Calculated properties

Calculations on C₆H₄Br₂O₂S (Pc, no. 7) (-1% biaxial strain in the (001) plane) with HSE06+D3(BJ) yield a calculated bandgap of 4.06 eV.

With HSE06, we obtain for RbSnH (P2₁/m, no. 11) a calculated bandgap of 1.00 eV.

Calculations on Cs4Li4Cu2Ga2Se5S3 (P2) with DD-RSH-CAM with spin-orbit coupling yield a calculated bandgap of 3.79 eV.

Calculations on tetragonal GeO₂ with HSE06 yield a calculated bandgap of 3.85 eV. Measurements on GeO2 (P42/mnm) find a band gap of 4.68 eV (rutile, 10 K, optical absorption).

With HSE06, we obtain for the (101) surface of Mg4NiCu (P4/mcc) (8.0 Å film) a calculated bandgap of 0.00 eV.

Calculations on LiMnScTi₃O₈ (R3m, no. 160) with r²SCAN yield a calculated bandgap of 0.21 eV.

Calculations on the (100) surface plane of RbGdTe₄ (P4/nbm, no. 125) (10.1 Å film) with HSEsol yield a calculated bandgap of 1.46 eV.

With HSE06, we obtain for Sr₂CuNpO₆ (C2/m, no. 12) a calculated bandgap of 3.01 eV.